Task: estimate the r2SCAN meta-GGA result for BaCaSn (P63mc).
Answer: mean Bader atomic volume of barium 32.3 Å3, mean Bader atomic volume of calcium 18.1 Å3 and mean Bader atomic volume of tin 62.4 Å3

Task: estimate the r2SCAN meta-GGA result for Li2Sr8B20O36(B2O5)(OH)2 (P-1).
Answer: energy above the convex hull 0.0 meV/atom, E_coh 6.43 eV/atom and crystal density 3.42 g/cm3

Task: estimate the r2SCAN+rVV10 result for CeCs4La3Te8 (#166).
Answer: E_f -1.74 eV/atom

Q: What does HSE06+D3(BJ) give for C24H12Cl4N4O2S8 (P-1) (at 1 GPa)?
A: The mean atomic volume is 11.9 Å³ per atom.
Experiment gives C24H12Cl4N4O2S8 (P-1) at ambient pressure a volume of 13.26 Å³/atom (293 K, diffraction).

Task: estimate the HSE06 hybrid DFT result for the point defect Fe_Si in Ta2Si (ditantalum silicide) (#140) (1 in 8) (remark: doubtful: it includes the strain energy of another functional's geometry).
Answer: substitution energy E_sub 2.17 eV

Q: What does DFT (PBEsol) give for AlLaO5Ti (#15)?
A: The theoretical direct gap Eg,dir is 3.569 eV.

Q: What does r2SCAN meta-GGA give for Bi14Mo5O36 (#5)?
A: The E_f is -1.67 eV/atom.

Q: What does r2SCAN+rVV10 give for MnVTe3 (P21/m)?
A: The product of resistivity and electron mean free path along the least favourable axis is 53.0 ×10⁻¹⁶ Ω m² and the degree of spin polarization of the current is 94 %.